compound; symmetry; system; theory; remark; result; lab value
Na2RuTaO6; P21/c; j: 0.88, double counting: following, kelvin: 600; PBEsol+DMFT at 600 K with J = 0.88 eV, paramagnetic; -; "paramagnet's gap by DMFT 0.8 eV; paramagnet's largest lasting local moment along one axis by DMFT 2.4 μB; largest instantaneous local moment along one axis by DMFT 2.70 μB"; -
orthorhombic Y2Ir2In intermetallic; Cmmm, no. 65; -; r²SCAN; -; formation energy -0.8 eV/atom; -
Gd3MgAu4; Im-3m; -; r²SCAN+rVV10; the magnetic order is undecided; net magnetic moment 2.8 μB/atom; -
tetragonal CsRhSn4 intermetallic; I4/mcm, no. 140; -; PBE; -; "density 5.97 g/cm³; cohesive energy 3.50 eV/atom; states at Fermi level 0.23 per eV per atom"; -
orthorhombic Cl2TeZr; Imm2, no. 44; -; r²SCAN+D4; -; volume 30 Å³/atom; -
trigonal lithium rhodium oxide (LiRhO2); P-3m1, no. 164; -; r²SCAN+rVV10; -; "density 6.17 g/cm³; energy above competing phases 59 meV/atom; cohesive energy 4.68 eV/atom"; -
tetragonal K2MgSe4Si; I-42m, no. 121; -; HSE06; -; computed band gap 3.7 eV; -
PtHgIn; F-43m; -; r²SCAN; -; volume 22 Å³/atom; -
SiGe; P-6m2; -; PBEsol; -; bulk modulus 81 GPa; -
rhombohedral In2SSe; R3m, no. 160; isolated sheet, 3-layer; PET-MAD-S 1.6+D3(BJ) (machine-learned potential); -; cleavage energy 0.3 J/m2; -
rhombohedral scandium indium nitride (Sc3InN4); R-3m, no. 166; -; LDA; -; computed smallest direct gap 1.547 eV; -
Cu; -; -; PBEsol; -; phonon-limited resistivity at 300 K 2 μΩ cm; resistivity 1.72 μΩ cm (OFHC copper)
rock-salt CdO; -; pressure: 8 GPa; PBE; -; volume 13 Å³/atom; CdO (Fm-3m) at ambient pressure: volume 12.95 Å³/atom (diffraction)
tetragonal Ba2Cd intermetallic; I4/mmm, no. 139; -; isotropic Eliashberg theory in r²SCAN; -; superconducting temperature by isotropic Eliashberg theory in r2SCAN 0.1 K; -
TiAl3-type Ga3Ta; -; lattice parameters set to TaAl3 values; PBEsol; -; density of states within about 0.2 eV of the Fermi level 0.215 states/eV per atom; -
TiVNi2Si2; Pmn21; -; r²SCAN; -; "density 6.03 g/cm³; energy above competing phases 5 meV/atom; cohesive energy 5.40 eV/atom; states at Fermi level 0.31 per eV per atom"; -
hexagonal HNpS; P-6m2, no. 187; -; r²SCAN; -; volume 17 Å³/atom; -
cubic O12Si3Sr3Tb2; Ia-3d, no. 230; -; r²SCAN; -; "density 5.33 g/cm³; energy above competing phases 24 meV/atom"; -
hexagonal indium silver antimonide (InAg2Sb); P-6m2, no. 187; -; PBE; -; "density of states within about 0.2 eV of the Fermi level 0.383 states/eV per atom; mean Fermi velocity 8.869 10⁵ m/s"; -
rhombohedral B2F7K; R-3, no. 148; -; r²SCAN; -; net magnetic moment 0.0 μB/atom; -
Janus PtSSe; P3m1, no. 156; isolated sheet, 2-layer; r²SCAN; doubtful; surface electron affinity 5.5 eV; -
spinel Al2CdS4; Fd-3m, no. 227; -; LDA; -; computed band gap 2.5 eV; Al2CdS4 (I-4): band gap 3.94 eV (single crystal, 85 K, transmittance and reflectance)
tetragonal AsB2N; P-4m2, no. 115; -1% (100) biaxial strain; PBE+D3(BJ); -; computed band gap 0.0 eV; -
orthorhombic zirconium titanium silicide (ZrTiSi2); Pmc21, no. 26; -; derived from the RPA on formation and cohesion (on PBEsol's orbitals); -; heat of formation per weight by the RPA 1.574 kJ/g; -